First-principles data

Hf6ZnAg5 in No. 35 by DFT (r2SCAN) → min. optical phonon freq. at Γ (imag. as negative) 54.28 cm^-1
ZrRhIn2 in No. 139 by DFT (r2SCAN) → interband contribution to ε2 at 0.5 eV 49, interband contribution to ε2 at 0.75 eV 36, interband contribution to ε2 at 1 eV 45, interband contribution to ε2 at 1.25 eV 39, interband contribution to ε2 at 1.5 eV 35, interband contribution to ε2 at 2 eV 25
MnTaV2O8 in No. 65 by r2SCAN+SOC → Mn orbital magnetic moment (spin quantization axis along c) -0.015 μB, Ta orbital magnetic moment (spin quantization axis along c) -0.004 μB, V orbital magnetic moment (spin quantization axis along c) -0.019 μB, Mn orbital moment for magnetization along the a axis -0.015 μB, Ta orbital moment for magnetization along the a axis -0.004 μB, V orbital moment for magnetization along the a axis -0.023 μB
InAl2NAsP in Pm by DFT (r2SCAN) → formation energy -0.53 eV atom⁻¹
CrGaAl in No. 131 by DFT (r2SCAN) → magnitude of e²qQ/h at the Ga site 58.7 MHz, highest NQR transition frequency for Ga 30.3 MHz, main component Vzz of the EFG tensor at Al 5.12 ×10²¹ V/m², η of the EFG at Al 0.60, magnitude of e²qQ/h at the Al site 18.2 MHz, highest NQR transition frequency for Al 5.14 MHz
ordered ZrSe0.5S1.5(100) slab in No. 12, top layer Se, then 3 S, from the bulk band edges by r2SCAN+rVV10 → conduction band minimum below the vacuum level 5.47 eV
ordered Cd0.25Zn0.75Te in No. 215, in the PbZn3Te4 lattice by DFT (PBEsol) → min. optical phonon freq. at Γ (imag. as negative) 49.32 cm^-1
Ag2BeSiTe4 in No. 82 by r2SCAN+rVV10 → bulk modulus 53 GPa
HfNi6Ge6(10-11) slab in No. 191, 7.6-Å-thick slab by vdW-DF-cx → average DOS within approximately ±0.2 eV of the Fermi level 0.796 states/eV per atom
Ca3Si2As4 in No. 14 by DFT (r2SCAN) → hole–LO-phonon Fröhlich coupling αh 0.777, E_bind of the hole polaron 23 meV, effective mass of the hole polaron 0.79 mₑ, effective longitudinal optical phonon frequency 30 meV
ScTiB4 in No. 191, superlattice with 1/1 periodicity by AM05 → volume per atom 9.1 Å^3/atom
Pb2ZrTiO6 (100) [I4mm] [perovskite (110)] on an YScO3 (001) [Pnma] substrate by r2SCAN+rVV10 with HSE06 band edges → hole barrier from Pb2ZrTiO6 into YScO3 0.58 eV
Ti9Zn2Ga in No. 123 by DFT (r2SCAN) → magnetization M 0.00 Bohr magnetons per atom
Si3Ge (110) [P-4m2] [diamond structure (100)]/ZnSnP2 (100) [I-42d] interface, fit 2 by r2SCAN+rVV10 → minimum film–substrate interatomic distance 2.33 Å
HfAg2Zn3 in No. 191 by DFT (r2SCAN) → spectral reflectance R(λ) at 450 nm 49 %, spectral reflectance R(λ) at 550 nm 55 %, spectral reflectance R(λ) at 633 nm 62 %, spectral reflectance R(λ) at 650 nm 62 %
thallium monosulfide in No. 194 by r2SCAN+rVV10 → volume per atom 27.9 Å^3/atom [experimental value: TlS (I4/mcm): volume = 25.76 Å³/atom (diffraction)]